PBEsol+DMFT at 600 K with a fixed double counting, paramagnetic run on CuCo2Ge2 (P3m1), double counting: fixed, bands: pbesol, kelvin: 600 finished: DMFT-calculated electronic gap of the paramagnet = 0.0 eV, m*/m_DFT from DMFT = 1.41, linear specific-heat coefficient γ (DMFT, per f.u.) = 15.8 mJ/(mol K²), long-lived local magnetic moment (DMFT) = 0.26 μ_B, DMFT instantaneous local magnetic moment = 1.417 μ_B
r²SCAN+rVV10 with HSE06 band edges run on ordered Cd0.5Zn0.5Te (Cm), Te_Zn, site 2a at 0.49 0 0.49 finished: double donor level (2+/1+) above E_v = 0.10 eV, double donor level (2+/1+) below E_c = 1.73 eV, donor level (1+/0) above E_v = 0.42 eV, donor level (1+/0) below E_c = 1.41 eV, acceptor level (0/1-) above E_v = 1.14 eV, acceptor level (0/1-) below E_c = 0.70 eV
HSE06 run on ThBiAc2LaO4Te (P4/nmm) finished: calculated smallest direct band-gap energy E_g,dir = 1.04 eV, theoretical density = 8.78 g/cm3, signed distance to the hull of all other phases (positive above) = 75 meV/atom
r2SCAN run on Pt5La7 (C2/m) finished: colour parameter L* = 78, color coordinate a* = -4, b* (CIELAB color) = 26, chroma (C*_ab) = 26
r²SCAN+rVV10 run on BiCdK2H (P2_1/m) finished: electron effective mass along b = 0.10 m₀, electron effective mass at 20° from the normal to the bc plane = 0.55 m₀, electron m* at 20° relative to the c axis = 2.7 m₀
r2SCAN run on ordered Ta0.2Nb0.8 (I4/m) finished: elastic stiffness C11 = 240 GPa, elastic stiffness C12 = 162 GPa, elastic stiffness C13 = 141 GPa, elastic stiffness C33 = 256 GPa, elastic stiffness C44 = 23.2 GPa, elastic stiffness C66 = 44.4 GPa
HSE06 + SOC run on interface of MgSe0.0625S0.9375 with Hg0.4375Zn0.5625S0.4375Se0.4375Te0.125 grown on InP(001) finished: CBO (Hg0.4375Zn0.5625S0.4375Se0.4375Te0.125 relative to MgSe0.0625S0.9375) = -1.63 eV, VBO (MgSe0.0625S0.9375 relative to Hg0.4375Zn0.5625S0.4375Se0.4375Te0.125) = -1.49 eV, calculated band gap E_g of MgSe0.0625S0.9375 = 4.12 eV, calculated band gap E_g of Hg0.4375Zn0.5625S0.4375Se0.4375Te0.125 = 0.998 eV
r²SCAN with HSE06 band edges run on Ag3BiO3 (I41), Sn on Bi's site, site 8b at 0.1 0.78 0.63, in equilibrium with the phases into which the crystal would decompose finished: charge-state 0 formation energy (E_F at the VB maximum) = 2.30 eV, charge-state -1 formation energy (E_F at the VB maximum) = 3.72 eV
HSE06+D3 run on CO2 (Pbcn) finished: volume per atom = 15.5 Å³ per atom [experiment: CO2 (Pa-3): volume = 14.82 Å³/atom (150 K, diffraction)]
r2SCAN run on B2 MnNi (Pm-3m) finished: average phonon frequency of the Mn atoms = 216 cm⁻¹, average phonon frequency of the Ni atoms = 198 cm⁻¹
r²SCAN+U run on RuFeBaO6 (P312) finished: shear modulus μ = 26.7 GPa, tensile modulus = 71.9 GPa, Poisson's ratio = 0.35, theoretical density = 4.93 g/cm3, hydrostatic bulk modulus = 68.5 GPa, universal anisotropic index = 3.2
r2SCAN run on α-Ga2O3 (R-3c) finished: phonon-induced slope of E_g(T) at room temperature without thermal expansion = -0.57 meV/K, electron-phonon zero-point renormalization of the band gap (fixed lattice) = -437 meV, electron-phonon renormalization of the band gap at room temperature (fixed lattice) = -518 meV